First-principles data

| formula | symmetry | case | method | remark | result | experiment |
|---|---|---|---|---|---|---|
| orthorhombic ScPtCd2 | #63 | - | r²SCAN | - | D_calc 9.66 g/cm3; ΔE vs. competing phases 52 meV atom⁻¹; E_coh 3.57 eV/atom; D(EF) 0.42 per eV per atom | - |
| monoclinic Ac(CN2)Cl | #11 | - | r²SCAN | - | D_calc 5.78 g/cm3; ΔE vs. competing phases -65 meV atom⁻¹; E_coh 5.92 eV/atom | - |
| 3R-WSe2 | R3m | - | HSE | - | calculated E_gap 1.57 eV | WSe2 (phase not stated): band gap 1.2 eV (multilayer, approximate) |
| cubic TiH2 | - | - | GGA-PBEsol | without LO-TO splitting | highest Γ-point phonon frequency 1311 cm⁻¹ | - |
| ZnTe | F-43m | +3% uniaxial strain along [111] | PBE+D3 | - | volume 28.9 Å³/atom | unstrained ZnTe (F-43m): volume 28.22 Å³/atom (diffraction) |
| orthorhombic BaSi2 | - | - | r²SCAN | - | volume 29.5 Å³/atom | volume 29.03 Å³/atom (diffraction) |
| monoclinic Cd4ZnFe2O7 | #12 | - | r²SCAN+U | - | maximum local magnetic moment 3.43 μB; net magnetization 0.00 T; E(lowest non-FM order) − E(FM) -22 meV per magnetic atom | - |
| tetragonal ScZrPt2In | #136 | - | r²SCAN | - | volume 19.2 Å³/atom | - |
| monoclinic Li(H2Se)(SeH) | #12 | - | HSE | - | calculated minimum vertical gap between the valence and conduction bands 4.30 eV | - |
| tetragonal NaScSnS4 | #91 | - | r²SCAN | - | D_calc 3.19 g/cm3; ΔE vs. competing phases 70 meV atom⁻¹; E_coh 4.18 eV/atom | - |
| Li4UO5 | I4/m | - | PET-OMat, quasi-harmonic to first order (on a structure that the potential relaxed and DFT didn't) | - | average linear thermal expansion coefficient at 300 K (machine-learning potential) 24.2 ppm/K; lattice thermal expansion coefficient (1/a)(da/dT) at 300 K with an ML potential 32.0 ppm/K; MLIP-predicted axial thermal expansion coefficient αb at 300 K 32.0 ppm/K; MLIP-predicted c-axis CTE at 300 K 8.5 ppm/K | - |
| monoclinic Sr4Mn4O11 | #8 | - | r²SCAN+U | - | D_calc 5.24 g/cm3; ΔE vs. competing phases 62 meV atom⁻¹ | - |
| TlNbS2 | P63/mmc | - | r²SCAN | - | lowest plasma energy ħω_p over all polarisations 2.66 eV; solar absorptance αs (flat surface) 57 %; visible light transmittance of a film 200 nm thick 1 % | - |
| monoclinic MoTeO5 | #4 | - | r²SCAN+rVV10 | - | D_calc 4.92 g/cm3; ΔE vs. competing phases 23 meV atom⁻¹; E_coh 4.91 eV/atom | - |
| trigonal TaVC2 | #164 | - | r²SCAN | - | bulk modulus 295 GPa | - |
| trigonal MnNiGeSb | #156 | - | r²SCAN+rVV10 | - | volume 17.2 Å³/atom | - |
| triclinic (H3O)K3(HSO4)4 | #1 | - | r²SCAN+rVV10 | - | ΔEf -1.54 eV/atom | - |
| Gd2CoGa3 | P6/mmm | - | r²SCAN | - | maximum local magnetic moment 7.23 μB; net magnetization 1.34 T; absolute spin polarisation at the Fermi level 32 %; E(lowest non-FM order) − E(FM) -67.1 meV per magnetic atom | - |
| orthorhombic NaCa2AgSb2 | #26 | - | HSE | - | ΔEf -0.83 eV/atom | - |
| tetragonal V2IrB2 | #127 | - | r²SCAN | - | solar absorptance αs (flat surface) 42 %; plasmonic figure of merit −ε′/ε″ at 633 nm 0.00; power reflection coefficient at 633 nm 55 %; visible light transmittance of a film 10 nm thick 19 %; reflectivity difference ΔR between polarisations at λ = 633 nm 14 points; mean interband contribution to Im ε between 800 and 2500 nm 43.8 | - |
| cubic ScCo2Ge | #225 | - | GGA-PBE | - | volume 13.2 Å³/atom | - |
| ThCr2Si2-type SrCo2Si2 | #139 | - | r²SCAN | - | D_calc 5.26 g/cm3; E_coh 4.57 eV/atom; D(EF) 0.315 per eV per atom | - |
| tetragonal K2NbCl6 | #128 | - | r²SCAN+rVV10 | - | ΔEf -1.97 eV/atom | K2NbCl6 (Fm-3m): formation enthalpy -1594 kJ/mol |
| monoclinic Dy2CoRuO6 | #14 | element: Co | PBEsol+U+V | - | mean linear-response U 8.11 eV; average intersite interaction V with the ligands from linear-response theory 0.83 eV; d character of the VBM (PBEsol+U+V) 31 % | - |
| monoclinic Ba5O4(O2) | #8 | - | r²SCAN | without LO-TO splitting | highest Γ-point phonon frequency 931 cm⁻¹ | - |
| rhombohedral Li3In2 | #166 | - | GGA-PBEsol | - | lattice parameter a 4.696 Å; unit-cell parameter c 14.47 Å; D_calc 4.515 g/cm3; mean distance to the closest neighbouring atom 2.818 Å | a = 4.74, c = 14.7 Å (single crystal, single-crystal X-ray diffraction) |
| orthorhombic WMoCSi | #25 | - | r²SCAN | - | lattice parameter a 2.928 Å; length of lattice vector b 3.059 Å; unit-cell parameter c 5.748 Å; D_calc 10.32 g/cm3; mean distance to the closest neighbouring atom 2.285 Å | - |
| rhombohedral NaN3 | - | under 6 GPa pressure | GGA-PBEsol | - | elastic stiffness coefficient c11 58.84 GPa; elastic stiffness coefficient c12 39.90 GPa; elastic stiffness coefficient c13 49.84 GPa; elastic stiffness coefficient c33 168.7 GPa; elastic stiffness coefficient c44 -35.48 GPa | - |
| triclinic CuSb5S8 | #2 | - | r²SCAN+rVV10 | - | lowest optic-mode frequency ω_opt,min 26 cm⁻¹; highest Γ-point phonon frequency including LO–TO splitting 343 cm⁻¹ | - |
| rhombohedral BGaP2 | #160 | - | r²SCAN | - | direction-averaged hole mass mh (harmonic mean) 0.260 mₑ; G_VRH 84.78 GPa; Young's modulus E in the Hill approximation 203.6 GPa; elastic stiffness coefficient c11 217.4 GPa; elastic stiffness coefficient c12 51.45 GPa | - |
| hexagonal close-packed Re | - | under 8 GPa pressure | GGA-PBE | - | lowest zone-center optical phonon frequency (negative if imaginary) 104.4 cm⁻¹ | - |
| In2SeS | P-3m1 | - | PBE+D3(BJ) | - | elastic stiffness coefficient c13 13.23 GPa; elastic stiffness coefficient c33 37.44 GPa; elastic stiffness coefficient c44 9.38 GPa | - |